Simulation summary

We ran PBEsol on calcite-type CMgO3 and found that its isotropic shear modulus is 65.8 GPa, its isotropic Young's modulus is 165 GPa, its isotropic Poisson's ratio is 0.253, its elastic constant C11 is 252 GPa, its elastic constant C12 is 74.9 GPa and its elastic constant C13 is 59.1 GPa. As measured, CMgO3 (R-3c) has a shear modulus of 68 GPa (magnesite), a Young's modulus of 169.7 GPa (magnesite), a Poisson's ratio of 0.247 (magnesite), a C11 of 262 GPa (Brillouin scattering), a C12 of 75.6 GPa (ultrasonic) and a C13 of 58.8 GPa (magnesite, 298 K).

When xenotime O4PTb is calculated with r²SCANh, the isotropic shear modulus is 65.8 GPa, the isotropic Young's modulus is 173 GPa, the isotropic Poisson's ratio is 0.316, the elastic constant C11 is 294 GPa, the elastic constant C12 is 31.7 GPa and the elastic constant C13 is 103 GPa.

We ran BLYP on Fe2O4Ti [Imma] and found that its isotropic shear modulus is 45.9 GPa, its isotropic Young's modulus is 125 GPa and its isotropic Poisson's ratio is 0.360.

When wolframite-type MgO4W is calculated with BEEF-vdW, the isotropic shear modulus is 54.3 GPa, the isotropic Young's modulus is 143 GPa, the isotropic Poisson's ratio is 0.316, the elastic constant C11 is 205 GPa, the elastic constant C12 is 84.7 GPa and the elastic constant C13 is 89.8 GPa.